Computed values

When TbCoSn (space group Pnma, no. 62) is calculated with DFT-r2SCAN, the E_hull is 64 meV atom⁻¹, the D(EF) is 0.51 per eV per atom, the bare linear specific-heat coefficient γb is 3.57 mJ/(mol K²), the D_calc is 8.82 g/cc, the net magnetic moment excluding 4f moments is 0.00 μB per formula unit and the formation energy per atom including spin-orbit coupling is -0.509 eV/atom.
We ran DFT-r2SCAN on Ba₃AuAl₄ (space group Pmmn, no. 59) and found that its E_hull is 65 meV atom⁻¹, its cohesive energy per atom is 3.37 eV/atom, its D(EF) is 0.36 per eV per atom, its bare linear specific-heat coefficient γb is 6.88 mJ/(mol K²), its D_calc is 4.67 g/cc and its formation energy per atom including spin-orbit coupling is -0.392 eV/atom.
We ran r²SCAN+rVV10 on amorphous Si₀.₆₅Al₀.₁₈Ti₀.₁₁Zr₀.₀₆O₁.₉₁ (remark: a learned potential made the glass) and found that its phonon contribution to the entropy at 300 K is 1.80 k_B per atom and its zero point energy EZP is 97.0 meV atom⁻¹.
When BaMg (space group Pm-3m, no. 221) is calculated with DFT-r2SCAN, the E_hull is 20 meV atom⁻¹, the cohesive energy per atom is 1.93 eV/atom, the D(EF) is 0.78 per eV per atom, the bare linear specific-heat coefficient γb is 3.66 mJ/(mol K²) and the D_calc is 3.19 g/cc.
We ran r²SCAN+rVV10 on Ba₂MnSnSe₅ (space group Cmc2₁, no. 36) and found that its E_hull is 67 meV atom⁻¹, its cohesive energy per atom is 4.16 eV/atom, its D(EF) is 0.14 per eV per atom, its bare linear specific-heat coefficient γb is 2.97 mJ/(mol K²), its D_calc is 5.43 g/cc and its formation energy per atom including spin-orbit coupling is -1.396 eV/atom.
We ran r²SCAN+rVV10 on La5Se7 (space group C2/m) and found that its E_hull is 35 meV atom⁻¹, its cohesive energy per atom is 5.65 eV/atom, its D(EF) is 0.16 per eV per atom, its bare linear specific-heat coefficient γb is 4.4 mJ/(mol K²) and its D_calc is 5.76 g/cc.
We ran PBEsol+DMFT on cubic Laves phase YCo₂ and found that its γel is 11.799 mJ/(mol K²). Measurements on YCo2 (Fd-3m) find a Sommerfeld coefficient of 36.3 mJ/(mol K²).
We ran DFT-PBEsol on Ga₅P₃Sb₂ (space group I-4m2, no. 119) and found that its lowest optical phonon frequency at Γ (imaginary shown as negative) is 46.91 cm⁻¹, its mean linear expansion coefficient α at 300 K is 5.048 ppm/K, its average Grüneisen parameter at 300 K is 0.636, its isobaric heat capacity at 300 K is 228.4 J/(mol K) and its entropy at 298.15 K is 322.8 J/(mol K).
We ran PBEsol+DMFT on Cr₅Te₄ (space group I4/m, no. 87) and found that its γel is 19.854 mJ/(mol K²).
We ran r²SCAN, harmonic, at constant volume on Sr₆ZrO₈ (space group Fm-3m, no. 225) and found that its isochoric heat capacity at 298 K from r2SCAN harmonic lattice dynamics is 322 J/(mol K).
We ran PBEsol+DMFT on V₃P (space group Pm-3n, no. 223) and found that its γel is 4.836 mJ/(mol K²).
When t-hafnia (HfO2) (under an applied pressure of 7.5 GPa) is calculated with PET-OMAD-S (machine-learned potential), the entropy at 298.15 K is 57.81 J/(mol K). Experiment gives HfO2 (phase not stated) at ambient pressure a standard entropy of 59.3 J/(mol K) (298 K).